Calculated properties

RbMgSbCl6 (space group No. 149) by r²SCAN0 => theoretical smallest direct gap 5.330 eV
La4MnSn8 (space group No. 25) by r²SCAN => electrons per atom (filled shells, Sn 5s) 1.4, band centre from the Fermi level (filled shells, Sn 5s) -7.05 eV, electrons per atom (filled shells, Sn 5p) 2.7, band centre from the Fermi level (filled shells, Sn 5p) -2.12 eV
Ca2InN (space group No. 63), hole transport by HSE06 + SOC => Seebeck coefficient at 600 K (doping 1e+18 per cm³) 19 μV/K, Seebeck coefficient at 600 K (doping 1e+19 per cm³) 19 μV/K, Seebeck coefficient at 600 K (doping 1e+20 per cm³) 19 μV/K, Seebeck coefficient at 600 K (doping 1e+21 per cm³) 16 μV/K
NiAs-type SnCu (space group No. 194), -2.4% (10-10) biaxial strain by TM => volume 17.7 Å³/atom; vs measured: unstrained SnCu (P63/mmc): volume 19.33 Å³/atom (diffraction)
BaSrPI (space group No. 160) by r²SCAN+rVV10 => energy above hull 6 meV/atom, cohesive energy 3.98 eV/atom, density 4.30 g/cm³, formation energy with spin-orbit coupling -1.684 eV/atom
AgNpBr5 (space group No. 15) by r²SCAN+rVV10 => theoretical least direct gap 1.27 eV, theoretical band gap with spin-orbit coupling 1.20 eV
PtSi (space group No. 140), (110) facet, film thickness 11.6 Å by r²SCAN+SOC (remark: doubtful: it includes the strain energy of another functional's geometry) => surface energy 0.96 J/m2
Cu2HgSnSe3S (space group No. 8), Al-on-Sn substitution by HSE => transition level above valence band (0/-1) 0.07 eV, transition level below conduction band (0/-1) 0.34 eV
Cr3Ni (space group No. 223) by r²SCAN => colour CIELAB (L*) 80, colour CIELAB (a*) -1, colour CIELAB (b*) 0.00, colour CIELAB (C*) 2
Y5Sc4 (space group No. 139) by r²SCAN => elastic constant (C11) 84.1 GPa, elastic constant (C12) 14.0 GPa, elastic constant (C13) 32.7 GPa, elastic constant (C33) 61.8 GPa, elastic constant (C44) 36.6 GPa, elastic constant (C66) 12.3 GPa
NiIr2Ga3 (space group No. 123) by r²SCAN => bulk modulus 218 GPa
Sb(0001) on YF3(111) (β-YF3 structure) by r²SCAN+rVV10 (remark: this method failed a lab check: a work of adhesion's change between two substrates) => work of separation 0.27 J/m², work of adhesion (at most twice the metal's surface energy) 0.27 J/m², contact angle 95 degrees
Nb2Re (space group No. 164) by r²SCAN => theoretical band gap 0.00 eV
Hf3O (space group No. 167) by PET-MAD-S 1.6 (machine-learned potential) (remark: without LO-TO splitting) => top optical phonon 435 cm-1
Hf6GeSb2 (space group No. 189) by r²SCAN => bulk modulus 132 GPa
YHf2Ga2 (space group P4/mbm) by r²SCAN => plasma frequency 4.15 eV, rms Fermi velocity 4.31 ×10⁵ m/s, resistivity times mean free path 12.9 ×10⁻¹⁶ Ω m², lowest plasma frequency 3.18 eV, highest plasma frequency 5.60 eV, resistivity times mean free path along best axis 7.90 ×10⁻¹⁶ Ω m²
Ni2MnSe4 (space group No. 12) by r²SCAN => quadrupole coupling size (Mn) 10.1 MHz, highest NQR line (Mn) 3.01 MHz
Rb2InP (space group No. 38) by r²SCAN+rVV10 => energy of formation -0.38 eV/atom
Li3PaS4 (space group No. 13), Mo-on-Pa substitution by the study of a defect (r²SCAN, along one configuration coordinate) => width of the defect's emission band at half its height, at 300 K 0.41 eV, defect's Huang-Rhys factor 14.5
Pm-3m NdHg(110) on Fd-3m La2Hf2O7(110) by r²SCAN+rVV10 => shortest distance across 2.32 Å, interface dipole 1.32 eV
GaGeAsSe (space group No. 156) by r²SCAN+rVV10 => nearest neighbours (Ga–Ge) 2.42 Å, nearest neighbours (Ge–As) 2.45 Å, nearest neighbours (Ga–Se) 2.46 Å
C6FI2N3O6 (space group No. 5) by rVV10 => hole mass (harmonic mean over directions) 3.393 m_e, shear modulus (Hill average) 7.31 GPa, Young's modulus (Hill average) 18.88 GPa, Poisson's ratio (Hill average) 0.291
ScPdAgAl (space group No. 216) by r²SCAN => permittivity at 633 nm (ε1) -6.7, permittivity at 633 nm (ε2) 7.6
Mg2CdZn3O6 (space group No. 156), +1.6% equibiaxial strain in (10-10), other strain components zero by GGA-PBEsol => lowest optical phonon at the zone centre (negative if imaginary) 54.68 cm⁻¹